DFT results

Within DFT (r2SCAN), BRu36 (P-3m1, #164) (no spin) is found to have an atomic volume of 13.4 Å³/atom.
Within DFT (r2SCAN), LiBaPuO3 (P21/m) is found to have an E_form of -2.84 eV per atom.
Within r2SCAN+rVV10, As2Ge3Te6 (R-3m, #166) is found to have an effective mass of electrons in the (001) plane of 0.091 mₑ and a conduction-band effective mass along c of 0.45 mₑ.
HfSiSe (P4/nmm) was studied in r2SCAN+rVV10, where its shear modulus equals 72 GPa and its Young modulus equals 178 GPa.
Within r2SCAN+rVV10 with HSE06 band edges, Te vacancy in Ga2Te5 (Cmc21) (site 4a at 0 0.14 0.57) (remark: further charges may be stable) is found to have a free-to-bound emission linewidth at 300 K (hole capture in charge state -2) of 0.37 eV.
Within DFT (r2SCAN), AlSiY2 (P21/m, #11) is found to have a mean Bader charge on yttrium atoms of 1.51 e, a mean Bader charge on aluminum atoms of -0.53 e and a mean Bader charge on silicon atoms of -2.49 e.
Within DFT (r2SCAN), Mn5Ru3 (Cmmm, #65) is found to have a color coordinate L* of 83, an a* of 0.00, a CIELAB yellow-blue coordinate b* of -1 and a CIELAB chroma C* of 1.
Within WC, Ba2Mg3Pt2 (110) (C2/m, #12) (4.0 Å film) is found to have a theoretical band gap of 0.00 eV.
Ba3S6Ti2 (I4/mmm, #139) (+0.5% biaxial strain in the (001) plane) was studied in DFT (r2SCAN) (remark: doubtful), where its atomic volume equals 26.0 Å³/atom.
Within r2SCAN with HSE06 band edges, Ni on Ta's site in AlTaO4 (Pbcn) (remark: further charges may be stable) is found to have a charge-state transition level (+1/-1) referenced to the VBM of 1.19 eV, a charge-state transition level (+1/-1) under the CBM of 3.76 eV, a charge-state transition level (-1/-2) referenced to the VBM of 1.73 eV, a charge-state transition level (-1/-2) under the CBM of 3.23 eV, a charge-state transition level (-2/-3) referenced to the VBM of 2.32 eV and a charge-state transition level (-2/-3) under the CBM of 2.64 eV.
BaCo2F6 (P-31m, #162) was studied in r2SCAN+U, where its shortest Co–F distance equals 2.05 angstrom and its shortest Ba–F distance equals 2.60 angstrom.
SrMg3Br8 (R-3m) was studied in r2SCAN+rVV10, where its energy offset between the first and second valence bands equals 0.13 eV.
Cr2HfMgS6 (R3, #146) was studied in r2SCAN shifted to the HSE06 gap, where its long-wavelength index of refraction equals 2.94, its high-frequency dielectric constant ε∞ equals 8.65, its RI at 589 nm equals 3.70, its static electronic birefringence equals 0.074, its birefringence at 589 nm equals 0.946 and its direct absorption onset at α = 1 μm⁻¹ equals 1.84 eV.
Within hybrid DFT (HSE06), the point defect Ta_Sr in cubic perovskite O3SrTi (remark: The perfect crystal gains by a distortion that a defect or a carrier set off in another calculation, so it is probably unstable at 0 K, and these numbers are for the undistorted form) is found to have a charge-state transition level (+3/+2) referenced to the VBM of 3.27 eV and a charge-state transition level (+3/+2) under the CBM of 0.06 eV.
YScAgGa (F-43m) was studied in DFT (r2SCAN), where its ħω_p (intraband, unscreened) equals 3.13 eV, its first (lowest) plasmon energy equals 12.55 eV, its opaque-surface solar absorptance α_sol equals 49 %, its light transmittance τv of a 10 nm layer equals 33 % and its mean ε2 over 800–2500 nm (interband only, no Drude term) equals 30.
NaScSeTe (R3m, #160) was studied in mBEEF, where its atomic volume equals 25.9 Å³/atom.
Within DFT (r2SCAN), Ba3Ca4Gd3Lu3NiTe12 (R3, #146) (remark: the magnetic order is undecided) is found to have a net magnetization of 0.27 μB per atom.
Within DD-RSH-CAM, the point defect Pb_Bi in Bi2BrO4Tb (P4/mmm, #123) (remark: 4f levels left out) is found to have a charge-state transition level (+1/0) referenced to the VBM of 0.58 eV, a charge-state transition level (+1/0) under the CBM of 2.26 eV, a charge-state transition level (0/-1) referenced to the VBM of 0.87 eV and a charge-state transition level (0/-1) under the CBM of 1.97 eV.
GeLaMn4NdSi3 (Amm2, #38) was studied in DFT (r2SCAN), where its atomic volume equals 18.4 Å³/atom.
Within MACE-MPA-0 (machine-learned potential), CdO8Sn3Zn (Cm, #8) is found to have a G_VRH of 30.30 GPa, a polycrystalline Young's modulus (Hill) of 83.45 GPa, a frequency of the highest optical mode at Γ in the computed cell of 618.4 cm⁻¹, a Poisson's ratio νH in the Hill approximation of 0.377, a longitudinal wave speed cL in a polycrystal of 4.964 km s⁻¹ and an isotropic aggregate VS of 2.206 km s⁻¹.
Within r2SCAN+rVV10 shifted to the HSE06 gap, Cl6KNa2Ru (R3, #146) is found to have a theoretical energy difference ΔE (absorption onset minus band gap) of 0.03 eV, a direct absorption onset at α = 10 μm⁻¹ of 4.50 eV, a direct contribution to the absorption coefficient at 589 nm of 0.00 per μm and a theoretical maximum power conversion efficiency of a 0.5 μm thick solar cell from direct absorption of 8.4 %.
RhAuZn2 (I4/mmm) was studied in DFT (r2SCAN), where its density of electronic states at εF equals 0.22 per eV per atom.
Within PBEsol, with HSE06's band energies, Cd3MgS4 (P-43m, #215) is found to have an acoustic-phonon resistivity share ρac/ρ for electrons (nearest 5%) of 5 %, an electron transport relaxation time τe of 36 fs, a best-axis electron mobility from a full-matrix-element calculation of 290 cm²/Vs, a magnitude of the Seebeck coefficient at an electron concentration of 10¹⁸ cm⁻³ in that model of 250 μV/K, an electron density-of-states effective mass (HSE06) of 0.21 mₑ and an acoustic-phonon share of the inverse hole mobility 1/μh (nearest 5%) of 15 %.
Mo3B2 (P4/mbm) (j: 0.27, double counting: fixed, bands: r2scan, kelvin: 600) was studied in r2SCAN+DMFT at 600 K with J = 0.27 eV and a fixed double counting, where its magnetic-ion share of the DMFT DOS at the gap edge where that share is smaller (0 if gapless or if a wide band sets the gap) equals 0.00 %.
Au4Ba5Sr (C2/m, #12) was studied in DFT (r2SCAN), where its occupation n_5p per Ba atom equals 6.0, its DOS-weighted average of E − EF over occupied Ba 5p states equals -14.54 eV, its occupation n_5d per Au atom equals 9.9 and its DOS-weighted average of E − EF over occupied Au 5d states equals -4.83 eV.
HgMg6Pb2 (P-62m, #189) was studied in DFT (r2SCAN), where its principal component of the electric field gradient at the lead site equals 42.6 ×10²¹ V/m² and its Pb quadrupolar asymmetry parameter ηQ equals 0.00.
Within r2SCAN+U, O9Rb2V4 (P42/m, #84) is found to have a net magnetization of 0.00 μB per atom.
Within DFT-PBEsol, Cd4Hg2SSe5 (P3m1, #156) (remark: without LO-TO splitting) is found to have an ω_max(Γ) of 257 cm⁻¹.
Within PET-OMat-S (machine-learned potential), MgZrRuRh (P4mm) is found to have a G_VRH of 65.06 GPa, a polycrystalline Young's modulus (Hill) of 168.5 GPa, an elastic tensor component C11 of 244.7 GPa, an elastic tensor component C12 of 102.2 GPa, an elastic tensor component C13 of 77.02 GPa and an elastic tensor component C33 of 234.5 GPa.
Experiment gives GeP4Rb4S12 (C2/c) a volume of 27.35 Å³/atom (293 K, diffraction). GeP4Rb4S12 (C2/c, #15) was studied in r2SCAN+D3, where its atomic volume equals 26.9 Å³/atom.
LiO2Ta (P63/mmc, #194) was studied in hybrid DFT (HSE06), where its E_form equals -2.50 eV per atom.
CuRhS4Sn (Imma, #74) was studied in DFT (r2SCAN), where its E_above_hull equals 0.0 meV per atom, its E_coh per atom equals 4.08 eV per atom, its mass density equals 5.25 g/cm³ and its ΔEf with SOC equals -0.586 eV per atom.